Simulation summary

As1 Cd1 P1 Si1 [Cc]
functional: DFT (r2SCAN)
remark: signs depend on the cell's orientation
electronic contribution to the Pockels coefficient r13: 3.47 pm/V
electronic contribution to the Pockels coefficient r23: -3.46 pm/V
electronic contribution to the Pockels coefficient r51: 3.56 pm/V
electronic contribution to the Pockels coefficient r42: -3.55 pm/V
electronic contribution to the Pockels coefficient r11: -0.20 pm/V
electronic contribution to the Pockels coefficient r31: 0.22 pm/V

Mn1 N3 U2 [Immm], (0 1 1) surface, N-terminated, with U beneath
functional: DFT (r2SCAN)
workfunction: 2.79 eV

hcp Y [P63/mmc]
functional: DFT (r2SCAN)
colour parameter L*: 78
color coordinate a*: 0.00
colour coordinate b*: -1
C*: 1

Al1 Ge2 Ni9 [P4/mmm]
functional: r2SCAN+SOC
μ₀M_spin: 0.13 T

La1 O3 Ti1 [C2/m], (0 0 1) surface, 11.7 Å film
functional: OFR2
remark: doubtful: it includes the strain energy of another functional's geometry
surface energy: 1.50 J/m^2

N3 O1 Y4 [Pm-3m]
functional: DFT (r2SCAN)
11 component of the elastic stiffness tensor in Voigt notation: 350 GPa
12 component of the elastic stiffness tensor in Voigt notation: 80.7 GPa
44 component of the elastic stiffness tensor in Voigt notation: 119 GPa

Al4 Co5 Hf1 [P4/mmm]
functional: DFT (r2SCAN)
magnetization M: 0.00 μ_B/atom

Cu1 Se4 Zr2 [Fd-3m]
functional: DFT (r2SCAN)
electronic density of states at the Fermi level N(E_F): 0.46 per eV per atom

O8 P2 Sn1 Sr1 [C2/m]
functional: r2SCAN+D3(BJ)
formation energy from the elements: -2.61 eV per atom

As3 Bi1 Ga4 [P-43m]
functional: r2SCAN+rVV10
specific heat (300 K): 0.265 J g⁻¹ K⁻¹

Hg1 Pb1 S2 [P3m1]
functional: WC
remark: without LO-TO splitting
top zone-centre optical mode: 305 cm⁻¹

B4 C1 Dy2 [Immm], hole transport
functional: r2SCAN+SOC
remark: The undoped crystal's own electrons and holes change the coefficient by 10 μV/K or more up to 10²¹ per cm³ at 300 K, up to 10²¹ at 600 K and up to 10²¹ at 900 K, and the second set's often at heavier doping and lower temperature too. Those values, of which some even have their sign reversed, hang on the overlap, and on giving electrons and holes the same relaxation time. r2SCAN can close a real gap
thermoelectric power (TEP) at 600 K with doping of 1e+18 per cubic centimetre: -7 μV/K
thermoelectric power (TEP) at 600 K with doping of 1e+19 per cubic centimetre: -7 μV/K
thermoelectric power (TEP) at 600 K with doping of 1e+20 per cubic centimetre: -7 μV/K
thermoelectric power (TEP) at 600 K with doping of 1e+21 per cubic centimetre: -9 μV/K

Ti12ZnIn3 [P4/mmm]
functional: DFT (r2SCAN)
EFG V_zz (Zn): -0.34 ×10²¹ V/m²
EFG asymmetry (Zn): 0.00
size of the Zn NMR quadrupolar coupling C_Q: 0.994 MHz
max. NQR freq. (Zn): 0.298 MHz

CsCl-type USb
functional: r2SCAN+rVV10
remark: may be too low, without LO-TO splitting
highest lattice vibrational frequency: 145 cm⁻¹

Sc3PtGa3Ge2 [P-62m]
functional: DFT (r2SCAN)
formation energy from the elements: -0.84 eV per atom

hexagonal Gd2O2S [P-3m1], (10-11) surface, 8.9 Å film
functional: DFT (r2SCAN)
largest atomic spin magnetic moment: 6.926 Bohr magnetons

ordered Ga0.75Al0.25P0.5Sb0.5 [Pmm2]
functional: DFT (PBEsol)
bulk elastic modulus: 66 GPa

CaSn2N2 [R-3m], at 300 K
functional: r2SCAN+rVV10
upper cut-off frequency enclosing 50% of the integrated spectral thermal conductivity κ(ω): 71 cm⁻¹
upper cut-off frequency enclosing 90% of the integrated spectral thermal conductivity κ(ω): 202 cm⁻¹

Al7 Pt1 Sr2 [P-4m2]
functional: DFT (r2SCAN)
11 component of the elastic stiffness tensor in Voigt notation: 109 GPa
12 component of the elastic stiffness tensor in Voigt notation: 36.3 GPa
13 component of the elastic stiffness tensor in Voigt notation: 50.6 GPa
33 component of the elastic stiffness tensor in Voigt notation: 122 GPa
66 component of the elastic stiffness tensor in Voigt notation: 36.4 GPa

CsCl-type SmRh (111)/cubic Pd3Sn (111)
functional: r2SCAN+rVV10
work of interfacial separation: 2.79 J/m^2
minimum atom–atom distance between film and substrate: 2.67 Å
V_CPD: -0.95 eV

C18H30N8NiO10 [P-1]
functional: r2SCAN+rVV10
mean atoms-in-molecules (AIM) charge on Ni: 1.35 e
mean atoms-in-molecules (AIM) charge on C: 0.60 e
mean atoms-in-molecules (AIM) charge on O: -1.28 e
mean atoms-in-molecules (AIM) charge on N: -1.08 e
mean atoms-in-molecules (AIM) charge on H: 0.31 e

melt-quenched amorphous Si20.3K11.8B8.5O59.3
functional: r2SCAN+rVV10
remark: a learned potential made the glass
average Z*(B): 1.96 e
average Z*(K): 1.17 e
average Z*(O): -1.55 e
average Z*(Si): 3.04 e

3R-CuAlO2, -1% uniaxial strain along [0001]
functional: DFT (PBEsol)
atomic volume: 9.9 Å^3/atom
experimental value: unstrained CuAlO2 (R-3m): volume = 10.04 Å³/atom (diffraction)

Cl6 Hf1 Hg3 Se2 [P21/c]
functional: r2SCAN+rVV10
Se a-axis RMS displacement at 298 K: 0.149 Å
rms displacement of Se along the b axis at 298 K: 0.144 Å
Se c-axis RMS displacement at 298 K: 0.144 Å
Cl a-axis RMS displacement at 298 K: 0.163 Å
rms displacement of Cl along the b axis at 298 K: 0.174 Å
Cl c-axis RMS displacement at 298 K: 0.164 Å